When Ba2LaBiO6 in R-3 is calculated with r²SCAN+rVV10, the crystal density is 7.07 g/cm3, the energy relative to competing phases is -66 meV per atom and the cohesion energy is 5.50 eV/atom. We ran r²SCAN on Cu3Se2 in P-421m and found that its average volume per atom is 17 Å3/atom. Experimentally, Cu3Se2 (P-421m) has a volume of 17.56 Å³/atom (diffraction). We ran PBE+D3(BJ) on c-boron monoarsenide (at 3 GPa) and found that its average volume per atom is 13 Å3/atom. Experimentally, BAs (F-43m) at ambient pressure has a volume of 13.63 Å³/atom (diffraction). When pyrite-type NiS2 in Pa-3 (double counting: fixed, kelvin: 600) is calculated with PBEsol+DMFT at 600 K with a fixed double counting, paramagnetic, the largest screened local moment along one axis from paramagnetic DMFT is 0.5 μB and the largest equal-time local moment along one axis in DMFT is 1.14 μB. We ran r²SCAN on K2NiAs2 in Cmcm and found that its heat of formation is -0.4 eV/atom. We ran r²SCAN on HfReTc in Imma and found that its average volume per atom is 17 Å3/atom. We ran r²SCAN+rVV10 on Ca5Pb2S2I10 in P3m1 and found that its average volume per atom is 37 Å3/atom. When cubic perovskite caesium magnesium fluoride is calculated with HSE, the magnetization M is 0.0 μB per atom. We ran HSE on tricalcium tellurate (Ca3TeO6) in R3 and found that its theoretical bandgap energy is 5.3 eV. We ran vdW-DF-cx on Mn2P2S3Se3 in R3 (+2% biaxial strain in the (0001) plane) and found that its magnetization M is 0.0 μB per atom. When Hf3Si2 in P4/mbm is calculated with PET-OMAD, quasi-harmonic to first order (on a structure that the potential relaxed and DFT didn't), the αL (directional avg., 300 K, ML potential) is 9.9 ppm/K, the average Grüneisen parameter at room temperature from a machine-learning potential is 1.75, the linear thermal expansion coefficient along the a axis at room temperature from a machine-learning potential is 5.4 ppm/K, the coefficient of thermal expansion in the b direction at room temperature calculated with a machine learning interatomic potential is 5.4 ppm/K and the coefficient of linear thermal expansion parallel to c at room temperature (machine learning force field) is 18.9 ppm/K. When HoBeSiH in P4/nmm is calculated with r²SCAN (remark: 4f moments left out), the magnetization M is 0.0 μB per atom. When SiH3(NiPr2) at T = 100 °C is calculated with PBE-D3, the energy of reaction on the oxide is -0.62 eV and the decimal logarithm of the fractional coverage on the more slowly coated surface is -7.53. When LaPtGe in I41md is calculated with r²SCAN, the crystal density is 9.76 g/cm3, the cohesion energy is 5.70 eV/atom and the DOS at the Fermi level is 0.57 per eV per atom. When Ni3Be2Zn in Cmmm is calculated with r²SCAN, the average volume per atom is 10 Å3/atom. We ran r²SCAN+rVV10 on PtSnBr6 in R3 and found that its heat of formation is -0.5 eV/atom.